First-principles data

HSE06 hybrid DFT predicts that LiBe2AlTe4 (I-42m) has a theoretical smallest direct band-gap energy Eg,dir of 2.84 eV, a theoretical band gap with SOC of 2.51 eV and a theoretical lowest direct bandgap including spin-orbit interaction of 2.54 eV. HSE06 hybrid DFT predicts that Rb2WBr6 (C2/m) has a theoretical smallest direct band-gap energy Eg,dir of 1.33 eV. r2SCAN meta-GGA gives Rb3NpO4 (P2/c) a theoretical smallest direct band-gap energy Eg,dir of 1.17 eV and a theoretical band gap with SOC of 1.08 eV. PBE0 gives CaO a theoretical smallest direct band-gap energy Eg,dir of 6.48 eV. Experimentally, it has a smallest direct gap of 6.88 eV (NaCl type, single crystal, 2 K, direct gap at X point). r2SCANh predicts that NaCl-type LuN has a theoretical smallest direct band-gap energy Eg,dir of 1.55 eV. In experiments on it, the smallest direct gap is 1.55 eV (optical absorption edge). r2SCAN meta-GGA gives K2Sc2SnO6 (C2/m) a theoretical smallest direct band-gap energy Eg,dir of 4.51 eV and a theoretical band gap with SOC of 4.29 eV. HSE06 with spin-orbit coupling predicts that B4C (Cm) (at the r²SCAN equilibrium geometry) has a theoretical smallest direct band-gap energy Eg,dir of 4.15 eV. When B4C (icosahedral, R-3m) is measured, the band gap is 2.0 eV. HSE06 hybrid DFT predicts that C2H9Cl2N5 (P2_1/c) has a theoretical smallest direct band-gap energy Eg,dir of 5.13 eV and a theoretical band gap with SOC of 5.12 eV. HSE06 hybrid DFT predicts that RbVSe2 (Fddd) has a theoretical smallest direct band-gap energy Eg,dir of 1.87 eV. HSE06 hybrid DFT gives Ca5NbN5 (Cm) a theoretical smallest direct band-gap energy Eg,dir of 1.60 eV and a theoretical band gap with SOC of 1.55 eV. HSE06 hybrid DFT gives KAlVCl6 (P-31c) a theoretical smallest direct band-gap energy Eg,dir of 4.32 eV. HSE06 hybrid DFT gives BaSrCa2Se4 (P2/m) a theoretical smallest direct band-gap energy Eg,dir of 2.83 eV, a theoretical band gap with SOC of 2.68 eV and a theoretical lowest direct bandgap including spin-orbit interaction of 2.70 eV. HSE06 hybrid DFT predicts that Rb2MoF6 (P-3m1) has a theoretical smallest direct band-gap energy Eg,dir of 2.23 eV. HSE06 hybrid DFT gives LiYS2 (R-3m) a theoretical smallest direct band-gap energy Eg,dir of 4.01 eV and a theoretical band gap with SOC of 2.89 eV. HSE06 hybrid DFT gives La2TeS2 (P-3m1) a theoretical smallest direct band-gap energy Eg,dir of 3.05 eV. r2SCAN meta-GGA predicts that ScNbO4 (C2/c) has a theoretical smallest direct band-gap energy Eg,dir of 3.94 eV. Experimentally, ScNbO4 (monoclinic wolframite-type, P2/c) has a band gap of 4.8 eV (powder, UV-vis diffuse reflectance).